hcp elemental potassium (K) by r²SCAN → min. optical phonon freq. at Γ (imag. as negative) 29.47 cm-1, linear CTE α_avg (300 K) 51.41 ×10⁻⁶ K⁻¹, linear thermal expansion coefficient perpendicular to the c axis at 300 K 42.75 ×10⁻⁶ K⁻¹, c-axis coefficient of thermal expansion (CTE) at 300 K 68.75 ×10⁻⁶ K⁻¹, average Grüneisen parameter at 300 K 0.983, heat capacity Cp at 300 K 26.47 J/(mol K); vs experiment: K (Im-3m): linear thermal expansion coefficient = 83 10⁻⁶/K (295 K), Grüneisen parameter = 1.34 (298 K, from thermal expansion data); K (bcc, Im-3m): linear thermal expansion coefficient = 83 10⁻⁶/K (293 K), linear thermal expansion coefficient = 83.3 10⁻⁶/K (273 to 323 K), heat capacity = 29.6 J/(mol K) (293 K)
Al2GaCu2Ba (Cmcm) by r²SCAN → energy above the convex hull 33 meV atom⁻¹, cohesive energy (E_coh) 3.65 eV per atom, N(EF) 0.21 per eV per atom, band value of the electronic specific heat coefficient 3.00 mJ/(mol K²), mass density 5.67 g/cc
AlMgB4 (Immm) by r²SCAN → energy above the convex hull 29 meV atom⁻¹, cohesive energy (E_coh) 5.16 eV per atom, N(EF) 0.12 per eV per atom, band value of the electronic specific heat coefficient 1.68 mJ/(mol K²), mass density 2.95 g/cc
SnNbS2Se2 (P-6m2), pressure: 2 GPa by PBEsol+DMFT → Sommerfeld constant 8.256 mJ/(mol K²)
amorphous Ge18Si12Te70 by r²SCAN+rVV10 (remark: a learned potential made the glass) → vibrational contribution to the entropy at 300 K 5.45 k_B per atom, zero-point vibrational energy (ZPVE) 23.8 meV atom⁻¹
AlCoPa (P-62m) by r²SCAN → energy above the convex hull 0.0 meV atom⁻¹, cohesive energy (E_coh) 5.35 eV per atom, N(EF) 0.57 per eV per atom, band value of the electronic specific heat coefficient 4.02 mJ/(mol K²), mass density 10.26 g/cc, formation energy with SOC -0.490 eV per atom
Ca3MoN4 (Pmn21) by r²SCAN → phonon entropy at 50 K 8.8 J/(mol K), phonon entropy at 100 K 35.2 J/(mol K), phonon entropy at 200 K 99.2 J/(mol K), phonon entropy at 298 K 153.6 J/(mol K), phonon entropy at 600 K 273.6 J/(mol K), phonon entropy at 1000 K 370.4 J/(mol K)
AuSbTeO6 (P-31c) by r²SCAN → energy above the convex hull 110 meV atom⁻¹, cohesive energy (E_coh) 3.68 eV per atom, N(EF) 0.12 per eV per atom, band value of the electronic specific heat coefficient 2.43 mJ/(mol K²), mass density 7.19 g/cc, formation energy with SOC -0.842 eV per atom
CoK2Br6 (R-3m) by r²SCAN+U+rVV10 → energy above the convex hull 108 meV atom⁻¹, N(EF) 0.48 per eV per atom, band value of the electronic specific heat coefficient 10.08 mJ/(mol K²), mass density 4.02 g/cc
Sc4BiSb2Te (P2/m) by r²SCAN+rVV10 → energy above the convex hull 12 meV atom⁻¹, cohesive energy (E_coh) 4.57 eV per atom, N(EF) 0.30 per eV per atom, band value of the electronic specific heat coefficient 5.60 mJ/(mol K²), mass density 6.18 g/cc, formation energy with SOC -1.128 eV per atom
SnIrCoSc3 (I4/mmm) by PBEsol+DMFT → Sommerfeld constant 11.640 mJ/(mol K²)
PtPdMo (Pmmm) by r²SCAN → energy above the convex hull 8 meV atom⁻¹, cohesive energy (E_coh) 5.39 eV per atom, N(EF) 0.61 per eV per atom, band value of the electronic specific heat coefficient 4.35 mJ/(mol K²), mass density 14.72 g/cc, formation energy with SOC -0.242 eV per atom
PdMnZr4 (P4/mcc) by r²SCAN → energy above the convex hull 54 meV atom⁻¹, cohesive energy (E_coh) 5.25 eV per atom, N(EF) 0.91 per eV per atom, band value of the electronic specific heat coefficient 12.90 mJ/(mol K²), mass density 7.25 g/cc
Zn6Ti (R-3m), (0001) face, 6.9 Å thick film by PBEsol+DMFT → Sommerfeld constant 11.410 mJ/(mol K²)
Ni2Se3 (P21/m) by PBEsol+DMFT → Sommerfeld constant 10.120 mJ/(mol K²)
NbFeO3F (P21/m) by r²SCAN+U → phonon entropy at 50 K 7.8 J/(mol K), phonon entropy at 100 K 32.4 J/(mol K), phonon entropy at 200 K 85.2 J/(mol K), phonon entropy at 298 K 128.4 J/(mol K), phonon entropy at 600 K 219.0 J/(mol K), phonon entropy at 1000 K 292.2 J/(mol K)